Computed values

We ran GGA-PBEsol on AlB2-type ZrB2 [P6/mmm] and found that its cell length a is 3.155 Å, its unit-cell parameter c is 3.506 Å, its crystal density is 6.199 g cm⁻³ and its mean NN distance is 2.057 Å. Measurements on it find a = 3.17, c = 3.53 Å and a density of 6.1 g/cm³ (theoretical density).
When Al3PAsSb [Imm2] is calculated with GGA-PBEsol, the cell length a is 4.084 Å, the b-axis length is 4.086 Å, the unit-cell parameter c is 17.27 Å, the crystal density is 3.557 g cm⁻³ and the mean NN distance is 2.468 Å.
We ran GGA-PBEsol on Hf2N2S [P-3m1] (under 3 GPa) and found that its cell length a is 3.537 Å, its unit-cell parameter c is 6.301 Å, its crystal density is 10.14 g cm⁻³, its mean NN distance is 2.223 Å, its minimum distance from S to its nearest neighbors is 2.760 Å and its maximum first-shell S–neighbour separation r_max is 3.074 Å.
We ran GGA-PBEsol on AlB2N2P [I-4m2] (-2.4% biaxial strain in the (001) plane) and found that its cell length a is 2.898 Å, its unit-cell parameter c is 12.87 Å, its crystal density is 3.305 g cm⁻³, its mean NN distance is 1.742 Å, its minimum distance from Al to its nearest neighbors is 1.855 Å and its maximum first-shell Al–neighbour separation r_max is 1.855 Å.
When wurtzite zinc selenide [P63mc] (under 1 GPa) is calculated with GGA-PBEsol, the cell length a is 3.960 Å, the unit-cell parameter c is 6.510 Å, the crystal density is 5.424 g cm⁻³, the mean NN distance is 2.429 Å, the minimum distance from Zn to its nearest neighbors is 2.429 Å and the maximum first-shell Zn–neighbour separation r_max is 2.433 Å. When ZnSe (wurtzite, P63mc) at ambient pressure is measured, a = 3.996 Å (298 K, metastable phase) and the density is 5.266 g/cm³.
We ran GGA-PBEsol on fluorite-type CoSi2 [Fm-3m] and found that its cell length a is 5.313 Å, its crystal density is 5.098 g cm⁻³ and its mean NN distance is 2.301 Å. When it is measured, a = 5.37 Å (CaF2 type) and the density is 4.92 g/cm³ (CaF2 type).
We ran GGA-PBEsol on GaAlN2 [P4/mmm] (at 5 GPa) and found that its cell length a is 2.908 Å, its unit-cell parameter c is 4.116 Å, its crystal density is 5.948 g cm⁻³, its mean NN distance is 2.057 Å, its minimum distance from Al to its nearest neighbors is 2.057 Å and its maximum first-shell Al–neighbour separation r_max is 2.058 Å.
When NiCo3Si4 [R3] is calculated with GGA-PBEsol, the cell length a is 6.215 Å, the unit-cell parameter c is 7.649 Å, the crystal density is 6.771 g cm⁻³, the mean NN distance is 2.306 Å, the minimum distance from Ni to its nearest neighbors is 2.329 Å and the maximum first-shell Ni–neighbour separation r_max is 2.709 Å.
We ran GGA-PBEsol on KLaS2 [R-3m] (+3% biaxial strain in the (0001) plane) and found that its cell length a is 4.369 Å, its unit-cell parameter c is 21.15 Å, its crystal density is 3.450 g cm⁻³, its mean NN distance is 2.998 Å, its minimum distance from K to its nearest neighbors is 3.267 Å and its maximum first-shell K–neighbour separation r_max is 3.267 Å. Measurements on unstrained KLaS2 (R-3m) find a = 4.265 Å (X-ray diffraction).
We ran PBE+U on NiFeSr2O5 [Fmm2] and found that its cell length a is 7.877 Å, its b-axis length is 8.096 Å and its unit-cell parameter c is 15.79 Å.
We ran rev-vdW-DF2 on BP [P-6m2] and found that its cell length a is 3.213 Å, its unit-cell parameter c is 7.111 Å, its crystal density is 2.183 g cm⁻³, its mean NN distance is 1.855 Å and its shortest B nearest-neighbor distance is 1.855 Å. Measurements on BP (cubic, F-43m) find a density of 2.97 g/cm³.
We ran GGA-PBEsol on CaGaGeH [P3m1] and found that its cell length a is 4.102 Å, its unit-cell parameter c is 4.660 Å, its crystal density is 4.485 g cm⁻³, its mean NN distance is 2.078 Å and its average distance between Ge and its 3 nearest neighbours is 2.455 Å. As measured, it has a = 4.151, c = 4.8 Å (diffraction).
When Sb substituting for As in Ga2NAs [R3m] (1 in 7) is calculated with GGA-PBEsol, the cell length a is 3.590 Å, the unit-cell parameter c is 18.25 Å, the average distance from the dopant site to its 4 nearest neighbors is 2.514 Å and the change in average atomic volume is 2.060 %.
When zinc-blende SnGe is calculated with GGA-PBEsol, the cell length a is 6.109 Å, the crystal density is 5.574 g cm⁻³ and the mean NN distance is 2.645 Å.
We ran GGA-PBEsol on α-lithium aluminate (uniaxially strained by -4.5% along [0001]) and found that its cell length a is 2.816 Å, its unit-cell parameter c is 13.56 Å, its crystal density is 3.526 g cm⁻³, its mean NN distance is 1.947 Å, its minimum distance from Li to its nearest neighbors is 2.054 Å and its maximum first-shell Li–neighbour separation r_max is 2.054 Å. Experiment gives unstrained LiAlO2 (α, R-3m) a = 2.8, c = 14.216 Å and a density of 3.41 g/cm³.
When B2 ZrRu [Pm-3m] (at 4 GPa) is calculated with GGA-PBEsol, the cell length a is 3.211 Å, the crystal density is 9.645 g cm⁻³, the mean NN distance is 2.781 Å, the minimum distance from Zr to its nearest neighbors is 2.781 Å, the maximum first-shell Zr–neighbour separation r_max is 2.781 Å and the change in cell volume is -1.918 %. In experiments on ZrRu (Pm-3m) at ambient pressure, a = 3.253 Å (diffraction).
When ZrWTi2C4 [I-4m2] is calculated with GGA-PBEsol, the cell length a is 4.397 Å, the unit-cell parameter c is 8.775 Å, the crystal density is 8.197 g cm⁻³ and the mean NN distance is 2.174 Å.
When cadmium telluride (under 1.5 GPa) is calculated with GGA-PBEsol, the cell length a is 6.421 Å, the crystal density is 6.022 g cm⁻³, the mean NN distance is 2.780 Å, the minimum distance from Cd to its nearest neighbors is 2.780 Å, the maximum first-shell Cd–neighbour separation r_max is 2.780 Å and the change in cell volume is -3.262 %. Experiment gives CdTe (F-43m) at ambient pressure a density of 5.85 g/cm³ (polycrystal, hot-pressed). Experiment gives CdTe (zincblende (B3), F-43m) at ambient pressure a = 6.44 Å.
When NaCl-type yttrium monoselenide is calculated with GGA-PBEsol, the cell length a is 5.691 Å, the crystal density is 6.051 g cm⁻³ and the mean NN distance is 2.845 Å. Experimentally, YSe (Fm-3m) has a = 5.701 Å (powder X-ray diffraction).
We ran GGA-PBEsol on rutile ruthenium dioxide (under 1.5 GPa) and found that its cell length a is 4.456 Å, its unit-cell parameter c is 3.089 Å, its crystal density is 7.204 g cm⁻³, its mean NN distance is 1.929 Å, its minimum distance from O to its nearest neighbors is 1.929 Å and its maximum first-shell O–neighbour separation r_max is 1.970 Å. Experiment gives RuO2 (tetragonal, P42/mnm) at ambient pressure a = 4.51, c = 3.11 Å and a density of 6.97 g/cm³ (relative density).
We ran GGA-PBEsol on wurtzite ZnO [P63mc] and found that its cell length a is 3.238 Å, its unit-cell parameter c is 5.225 Å, its crystal density is 5.698 g cm⁻³ and its mean NN distance is 1.973 Å. Experiment gives it a = 3.249, c = 5.207 Å (wurtzite, 300 K) and a density of 5.66 g/cm³ (hexagonal).
We ran GGA-PBEsol on sphalerite-type cadmium selenide and found that its cell length a is 6.090 Å, its crystal density is 5.629 g cm⁻³, its mean NN distance is 2.637 Å and its average distance between Cd and its 4 nearest neighbours is 2.637 Å. In experiments on it, a = 6.05 Å (β (cubic)) and the density is 5.74 g/cm³ (zincblende, 300 K).
We ran GGA-PBEsol on D022 niobium trialuminide [I4/mmm] (uniaxially strained by +1% along [110]) and found that its cell length a is 3.841 Å, its unit-cell parameter c is 8.555 Å, its crystal density is 4.575 g cm⁻³, its mean NN distance is 2.701 Å, its minimum distance from Al to its nearest neighbors is 2.701 Å and its maximum first-shell Al–neighbour separation r_max is 2.874 Å. In the lab, unstrained NbAl3 (DO22, I4/mmm) shows a density of 4.5 g/cm³ (approximate). In the lab, unstrained NbAl3 (I4/mmm) shows a = 3.845, c = 8.601 Å (diffraction).
When wurtzite GaN [P63mc] (-2% biaxial strain in the (0001) plane) is calculated with GGA-PBEsol, the cell length a is 3.119 Å, the unit-cell parameter c is 5.239 Å, the crystal density is 6.300 g cm⁻³, the mean NN distance is 1.923 Å, the minimum distance from Ga to its nearest neighbors is 1.923 Å and the maximum first-shell Ga–neighbour separation r_max is 1.945 Å. Measurements on unstrained GaN (P63mc) find a density of 6.15 g/cm³ (298 K). Measurements on unstrained GaN (wurtzite, P63mc) find a = 3.189, c = 5.185 Å (298 K).
We ran PBE+D3(BJ) on Pt3Se4Te2 [P3m1] and found that its cell length a is 3.876 Å and its unit-cell parameter c is 14.56 Å.
We ran GGA-PBEsol on SrCaPBr [P4/mmm] and found that its cell length a is 4.330 Å, its unit-cell parameter c is 5.847 Å, its crystal density is 3.615 g cm⁻³, its mean NN distance is 2.923 Å and its shortest interatomic distance is 2.923 Å.
We ran GGA-PBEsol on Ni2GeSi [Pmm2] and found that its cell length a is 3.075 Å, its b-axis length is 3.305 Å, its unit-cell parameter c is 4.742 Å, its crystal density is 7.516 g cm⁻³ and its mean NN distance is 2.337 Å.
We ran GGA-PBEsol on FeCo2Si [Fm-3m] and found that its cell length a is 5.545 Å. When it is measured, a = 5.64 Å (bulk).
We ran GGA-PBEsol on Mg7Li [P-6m2] (remark: doubtful: the k-mesh, or the interpolation on it, may be too coarse) and found that its cell length a is 6.345 Å and its unit-cell parameter c is 5.047 Å.
We ran GGA-PBEsol on Co substituting for Ag in AgIn3 [P63/mmc] (1 in 6) and found that its cell length a is 8.833 Å, its unit-cell parameter c is 3.009 Å, its average distance from the dopant site to its 8 nearest neighbors is 2.757 Å and its change in average atomic volume is -2.389 %.
When B2 RuSc is calculated with GGA-PBEsol, the cell length a is 3.169 Å, the crystal density is 7.620 g cm⁻³ and the mean NN distance is 2.744 Å. Experimentally, it has a = 3.203 Å (CsCl type) and a density of 7.4 g/cm³ (B2).
We ran GGA-PBE on PZT 50/50 [P4mm] and found that its cell length a is 3.996 Å and its unit-cell parameter c is 8.916 Å.